We ran r²SCAN on TcO2F [Imma] and found that its cell volume per atom is 13.8 Å3/atom. Experimentally, NaCoF3 (Pnma) has a volume of 11.83 Å³/atom (293 K, diffraction). When NaCoF3 [Pnma] is calculated with r2SCAN+U, the cell volume per atom is 11.7 Å3/atom. We ran PBEsol on In2SSe2 [Imm2] and found that its cell volume per atom is 27.7 Å3/atom. Experiment gives LiMgVO4 (Cmcm) a volume of 10.80 Å³/atom (293 K, diffraction). When LiMgVO4 [Cmcm] is calculated with r2SCAN+rVV10, the cell volume per atom is 10.6 Å3/atom. When Ca2Cu3AlGe4 [P-4m2] is calculated with r²SCAN, the cell volume per atom is 17.7 Å3/atom. We ran r²SCAN on YFe3Al9 [C2/m] and found that its cell volume per atom is 15.1 Å3/atom. When Ni3As [Cmcm] is calculated with r²SCAN, the cell volume per atom is 11.8 Å3/atom. We ran r²SCAN on MgAlIO6 [P-31c] and found that its cell volume per atom is 10.6 Å3/atom. We ran r²SCAN on Rb3Li2Sn9 [Immm] and found that its cell volume per atom is 30.5 Å3/atom. When Li (Fm-3m) is measured, the volume is 21.35 Å³/atom (diffraction). When face-centered cubic Li is calculated with r²SCAN, the cell volume per atom is 21.0 Å3/atom. When NbNi6Zn [P4/mmm] is calculated with r²SCAN, the cell volume per atom is 11.5 Å3/atom. When CdGa2Cl4 [Pbam] is calculated with r2SCAN+rVV10, the cell volume per atom is 26.6 Å3/atom. Experiment gives CsAu3S2 (P-3m1) a volume of 28.11 Å³/atom (diffraction). We ran HSE06 on CsAu3S2 [P-3m1] and found that its cell volume per atom is 32.8 Å3/atom. When ScPdCuGe2 [I-4m2] (ε_biax = -2.4% in the (001) plane) is calculated with r2SCAN+D3(BJ)-ATM, the cell volume per atom is 15.8 Å3/atom. We ran HSE06 on Na3MnH6 [R-3] (-3.6% biaxial strain in the (11-20) plane) and found that its cell volume per atom is 10.2 Å3/atom. We ran LDA on infinite-layer LaNiO2 and found that its cell volume per atom is 12.4 Å3/atom. When Nb2IrSi2 [P4/mbm] is calculated with r²SCAN, the cell volume per atom is 15.1 Å3/atom. We ran r²SCAN on Na3LiSe2 [P-4m2] and found that its cell volume per atom is 24.0 Å3/atom. We ran r²SCAN on LaY2HfO [P4/mmm] and found that its cell volume per atom is 23.6 Å3/atom. We ran PET-OMat-S (machine-learned potential) on Fe6Co2NiPd3 [C2/m] and found that its cell volume per atom is 12.6 Å3/atom. We ran r²SCAN on LiYbS2 [R-3m] and found that its cell volume per atom is 19.7 Å3/atom. We ran MACE-MPA-0 (machine-learned potential) on CsNaNb2O6 [Pm] and found that its cell volume per atom is 16.2 Å3/atom. We ran PBEsol+D3 on wurtzite AlP [P63mc] (at 2 GPa) and found that its cell volume per atom is 20.0 Å3/atom. We ran HISS on SrMnZnAs [P4/nmm] (remark: doubtful) and found that its cell volume per atom is 25.4 Å3/atom.